DFT results

With r2SCAN, we obtain for ZrScN2 [P4/mmm] an imaginary dielectric function ε_2 (interband only) at 0.5 eV of 0.73, an imaginary dielectric function ε_2 (interband only) at 0.75 eV of 0.20, an imaginary dielectric function ε_2 (interband only) at 1 eV of 0.10, an imaginary dielectric function ε_2 (interband only) at 1.25 eV of 1.4, an imaginary dielectric function ε_2 (interband only) at 1.5 eV of 1.6 and an imaginary dielectric function ε_2 (interband only) at 2 eV of 0.30. With HSE06, we obtain for AuCs5P2 [P6_3/mmc] a calculated energy gap of 0.8 eV. Calculations on a film of Rh (001) on NbN (110) with r²SCAN+rVV10 yield a vertical distance across the interface of 1.91 Å. With r2SCAN, we obtain for the Ir2Ni3BaO12(10-10) surface [P-3] an E_surf of 0.9 J m⁻². Calculations on the Sn6InRh4(001) surface [I-42m] (4.8 Å film) with HSE06 yield a near-Fermi-level density of states (DOS, window half-width ≈ 0.2 eV) of 0.400 states/eV per atom. With HSE06, we obtain for EuCo2(AsO4)2 [R-3] a largest sphere-integrated Eu moment magnitude of 6.91 Bohr magnetons and a largest sphere-integrated Co moment magnitude of 2.63 Bohr magnetons. Calculations on Zn2AuMgSe4 [I-42m] with r²SCAN+SOC yield a near-Fermi-level density of states (DOS, window half-width ≈ 0.2 eV) of 0.610 states/eV per atom. With r2SCAN, we obtain for Au2Pd7Ba3 [R-3m] an atomic volume of 21 Å3/atom. With r²SCAN+rVV10, we obtain for SnAg2SbTe4 [P2/m] a stiffness matrix element C11 of 87.7 GPa, a stiffness matrix element C12 of 38.6 GPa, a stiffness matrix element C13 of 48.1 GPa, a stiffness matrix element C22 of 92.7 GPa, a stiffness matrix element C23 of 45.2 GPa and a stiffness matrix element C33 of 83.7 GPa. With r²SCAN+rVV10, we obtain for AgN2Br [Amm2] a valence band DOS mass of 2.5 m_e, an effective density of states at the valence band edge at 300 K of 9.8e+19 cm^-3 and an E(VB) − E(VB−1) of 0.08 eV. Calculations on mobile holes (h⁺) in RbC2N7O6 [P-1] with r²SCAN with spin–orbit coupling (remark: The holes are so heavy that they may hop rather than move in bands, which the calculation assumes) yield a 900 K Seebeck coefficient when doped to 1e+18 carriers per cubic centimeter of 776 uV/K, a 900 K Seebeck coefficient when doped to 1e+19 carriers per cubic centimeter of 578 uV/K, a 900 K Seebeck coefficient when doped to 1e+20 carriers per cubic centimeter of 379 uV/K and a 900 K Seebeck coefficient when doped to 1e+21 carriers per cubic centimeter of 176 uV/K. Calculations on NpCoRbN3 [P-1] with r²SCAN shifted to the HSE06 gap yield a refractive index n (λ → ∞) of 3.54, an optical permittivity ε_opt of 12.5, a n at 589 nm of 2.77, a long-wavelength birefringence of 2.466, a birefringence at 589 nm of 1.414 and a direct absorption onset at α = 1 μm⁻¹ of 1.04 eV. Calculations on Au8PdMg2 [C2/m] with r2SCAN yield an abs. cross section per particle volume (small sphere in water, 400–700 nm) of 27 μm²/μm³ and an abs. cross section per particle volume (small sphere in water, 700–1350 nm) of 2.6 μm²/μm³. With r2SCAN, we obtain for BiRuF6 [R-3] an atomic volume of 15 Å3/atom. Calculations on Bi2TbO4Br [P4/mmm] with r2SCAN yield an electron–LO-phonon coupling constant α_e of 1.41, a polaron binding energy for electrons of 62 meV, a polaron effective mass m*_p (electron) of 0.35 m_e, a hole–LO-phonon Fröhlich coupling α_h of 2.82, a binding energy of the hole polaron of 129 meV and a mean polar LO phonon energy of 44 meV. Calculations on a randomly mixed alloy of Ti2Al0.75In0.25C [P6_3/mmc] with r2SCAN yield a mixing energy of 3.4 meV atom⁻¹, an interaction parameter Ω of 0.073 eV per shared site, a D_calc of 4.60 g cm⁻³ and a departure of the cell volume from Vegard's law (positive if larger) of 0.0 %. Calculations on the copper self-interstitial in chalcopyrite copper aluminum diselenide [I-42d] (in the growth that favours it most) with r²SCAN with HSE06 band edges yield a formation energy for E_F in the middle of the band gap of 1.65 eV. Calculations on Ag2GeTeS2 [Imm2] with HSE06 with spin–orbit coupling yield an undoped Seebeck coefficient at 600 K in the density-of-states scattering model of -713 uV/K and an undoped Seebeck coefficient at 900 K in the density-of-states scattering model of -459 uV/K. As measured, Ti0.8Hf0.2N (alloy, Fm-3m) has a Young's modulus of 447 GPa (film, Berkovich nanoindentation). With r2SCAN, we obtain for HfTi4N5 [I4/m] a modulus of elasticity in shear of 181 GPa and a Young's modulus of 449 GPa. With HSE06, we obtain for the sulvanite-type copper vanadium telluride(110) surface (terminated by a half-occupied layer of Cu2Te2 over CuVTe2, from the bulk band edges) a surface EA of 3.6 eV. With PBEsol, we obtain for AcCoNi2 [R-3m] a ΔE_f of -0.1 eV/atom. With r²SCAN+U, we obtain for Mn2CuBa2F14 [C2/c] an average Bader volume per Ba atom of 24.1 Å^3, an average Bader volume per Cu atom of 9.3 Å^3, an average Bader volume per Mn atom of 6.2 Å^3 and an average Bader volume per F atom of 14.0 Å^3. Calculations on AuCs2As [Cmcm] with MS2 yield an electron effective mass of 0.45 m_e. With r2SCAN, we obtain for half-Heusler IrTiAs (at 600 K) a lattice component of thermal conductivity (κ_l) of 12 W m⁻¹ K⁻¹, a lattice thermal conductivity without isotope scattering of 12 W m⁻¹ K⁻¹, a lattice thermal conductivity including grain-boundary scattering (100 nm grains) of 7.4 W m⁻¹ K⁻¹, a lattice contribution to the thermal diffusivity of 5.0 mm²/s, an isochoric heat capacity per unit volume of 2.37 MJ/(m³ K) and a heat-capacity-weighted relative anharmonic linewidth (% of phonon frequency) of 0.89.